DFT results

[DFT-r2SCAN] Au3Ge in Pmm2: Re ε_r at 633 nm wavelength = -16, imaginary part of the dielectric function at 633 nm = 20
[r2SCAN + SOC] cubic strontium chloride, valence-band holes: Seebeck coefficient S at T = 300 K and doping concentration 1e+18 cm⁻³ = 671 uV/K, Seebeck coefficient S at T = 300 K and doping concentration 1e+19 cm⁻³ = 473 uV/K, Seebeck coefficient S at T = 300 K and doping concentration 1e+20 cm⁻³ = 279 uV/K, Seebeck coefficient S at T = 300 K and doping concentration 1e+21 cm⁻³ = 110 uV/K
[DFT-HSE06] bixbyite In2O3 in Ia-3, F on O's site next to Si on In's site: complex binding energy ((F_{O}–Si_{In}) (q = +2) formed from F_{O} (q = +1) + Si_{In} (q = +1), energy released on pairing) = 0.20 eV
[r2SCAN with HSE06 band edges] iron trigallide in P4_2/mnm, Sn atom occupying a Ga lattice site, on the 8j site with fractional coordinates 0.34, 0.34, 0.26: number of unpaired electrons in the +1 charge state = 0.00, number of unpaired electrons in the 0 charge state = 1
[DFT-r2SCAN] MgNi in Pm-3m, (110) surface: H adsorption energy (r2SCAN) = -0.80 eV, S adsorption energy (r2SCAN) = -2.454 eV, r²SCAN adsorption energy difference ΔE_H* − ΔE_S* = 1.65 eV
[r2SCAN+rVV10] CsPbCdCl5 in C2/c: average Bader charge of Cs = 0.88 e, average Bader charge of Pb = 1.35 e, average Bader charge of Cd = 1.18 e, average Bader charge of Cl = -0.68 e
[DFT-HSE06] barium titanium sulfide in Cc: calculated lowest direct bandgap = 1.19 eV, calculated electronic band gap E_g with SOC included = 1.19 eV; vs observed: BaTiS3 (hexagonal, P63cm): band gap = 0.3 eV (approximate value); BaTiS3 (quasi-1D hexagonal, P63cm): band gap = 0.35 eV (polarised infrared transmission)
[DFT-r2SCAN] LaCo5P3 in Cmcm, neutral vacant Co site, Wyckoff position 4a at (0, 0, 0), Co-rich limit: formation energy before geometry optimization = 0.94 eV, total magnetic moment change ΔM = -2.8 μ_B